Formula; Symmetry; Case; Theory; Result; measured
PON; P1; -; r²SCAN+SOC; "energy separation of the spin-split valence bands 0.00 meV; magnitude of the conduction-band spin splitting 0.00 meV"; -
ordered Ca2ZnSb0.5As0.5Bi; Cm; -; r2SCAN; lowest zone-center optical phonon frequency (negative if imaginary) 50.01 cm-1; -
Sr4Dy4AgCu2AuTe6Se6; Pm; -; r²SCAN+rVV10; energy above the lowest-energy combination of other phases 5 meV/atom; -
KMgCrTe3; P21/m; -; r²SCAN+rVV10; "main component Vzz of the EFG tensor at K 0.32 ×10²¹ V/m²; quadrupole asymmetry parameter for potassium 0.68; magnitude of CQ(K) 0.460 MHz; highest ν_NQR(K) 0.247 MHz; main component Vzz of the EFG tensor at Mg -0.91 ×10²¹ V/m²; quadrupole asymmetry parameter for magnesium 0.34"; -
orthorhombic antiperovskite Ba3GeO; -; conduction electrons; HSE06+SOC; "Seebeck coefficient at 600 K and a carrier concentration of 1e+18 cm⁻³ -460 uV/K; Seebeck coefficient at 600 K and a carrier concentration of 1e+19 cm⁻³ -304 uV/K; Seebeck coefficient at 600 K and a carrier concentration of 1e+20 cm⁻³ -151 uV/K; Seebeck coefficient at 600 K and a carrier concentration of 1e+21 cm⁻³ -59 uV/K"; -
ordered GeSe0.2S0.8; C2/m; -; HSE06+SOC; "intrinsic conductivity per relaxation time σ/τ at 300 K along the least conductive axis 0.094 ×10¹⁸ per Ω m s; intrinsic conductivity per relaxation time σ/τ at 600 K along the least conductive axis 1.1 ×10¹⁸ per Ω m s; intrinsic conductivity per relaxation time σ/τ at 900 K along the least conductive axis 3.2 ×10¹⁸ per Ω m s"; -
Sc-Rh-Cu compound Sc2RhCu; Pmma; -; r2SCAN; "hyperbolic bandwidth 0.00 eV; absorptive part ε2 of the interband dielectric function averaged from 800 to 2500 nm 32"; -
Ca8Zn2Ga; Cm; -; r2SCAN; "resistivity–mean free path product along the worst axis 52.6 ×10⁻¹⁶ Ω m²; current spin polarisation P -40 %"; -
Sr-Pt compound SrPt; Cmcm; -; r2SCAN; density of states at the Fermi energy 0.14 per eV per atom; -
Co-Zn compound CoZn5; Cmmm; -; r2SCAN; "plasma frequency 5.04 eV; rms electron group velocity at EF 6.91 ×10⁵ m/s; bulk resistivity × electron mean free path 14.3 ×10⁻¹⁶ Ω m²; minimum plasma energy ħω_p 3.50 eV; maximum plasma frequency 6.20 eV; resistivity–mean free path product along the best axis 9.90 ×10⁻¹⁶ Ω m²"; -
C18H8B2N4O4; P-1; -; r²SCAN+rVV10; V/N 10.9 A^3/atom; volume 11.64 Å³/atom (173 K, diffraction)
magnesium tantalum nitride MgTaN2; Ama2; -; r2SCAN; V/N 10.2 A^3/atom; -
ordered InP0.4As0.6; I-4m2; -; optB86b-vdW; V/N 27.7 A^3/atom; -
ordered YAs0.75P0.25; Cmmm; -; r2SCAN; "Y–P nearest-neighbor distance 2.87 Å; Y–As nearest-neighbor distance 2.89 Å"; -
aluminum germanide Al6Ge5; R-3c; -; r2SCAN; "average linear TEC at T = 100 K 3.8 10⁻⁶/K; average linear TEC at T = 200 K 7.4 10⁻⁶/K; average linear TEC at T = 300 K 8.6 10⁻⁶/K; average linear TEC at T = 400 K 9.1 10⁻⁶/K; average linear TEC at T = 500 K 9.3 10⁻⁶/K; average linear TEC at T = 700 K 9.5 10⁻⁶/K"; -
Ba-Cd-Bi compound Ba2CdBi2; Cmc21; (100) slab, slab thickness = 5.0 Å; r²SCAN+rVV10; calculated band-gap energy 1.10 eV; -
Ca-Pd-Cu compound Ca2PdCu2; Immm; -; r2SCAN; "reflectivity at 450 nm 48 %; reflectivity at 550 nm 46 %; reflectivity at 633 nm 57 %; reflectivity at 650 nm 58 %"; -
niobium oxide NbO2; C2/m; temp. 300 K; r2SCAN; "a-axis lattice thermal conductivity 10 W/mK; κL,b 14 W/mK; κL along c 9.3 W/mK"; NbO2 (I41/a): thermal conductivity 3 W/(m K) (film, 68 nm, in the basal plane, 295 K, time-domain thermoreflectance), thermal conductivity 2.9 W/(m K) (film, 52 nm, along c, 295 K, time-domain thermoreflectance)
La-Rh-Ir compound La6RhIr; P-31c; -; r2SCAN; "imaginary part of the interband dielectric function at 3 eV 8.9; imaginary part of the interband dielectric function at 5 eV 5.8"; -
Sr2PoO; P4/nmm; -; r²SCAN+U ΔSCF, scaled to measurement; estimated E_abs (Ce³⁺, lowest 4f→5d) 2.44 eV; -
K5Y2Si4O13F; P21/m; substitutional Cl impurity at the O site (ClO), Wyckoff 2e, x = 0.72, y = 0.25, z = 0.49; r²SCAN with HSE06 band edges; luminescence band width at 300 K for capture of a hole by the defect with charge -1 0.86 eV; -
Ba2Ca2Cu3HgO8; P4/mmm; -; r2SCAN; unsigned on-site spin magnetic moment (Cu, w/ SOC) 0.47 μ_B; -
aluminum rhodium sulfide Al3RhS6; R-3; -; r2SCAN; "convex hull distance ΔE_hull 81 meV/atom; cohesive energy (E_coh) 4.40 eV atom⁻¹; ρ 3.57 g/cm3"; -
Ti6Sb2N; P-3m1; -; r²SCAN, from the Fermi surface; average plasma frequency 2.45 eV; -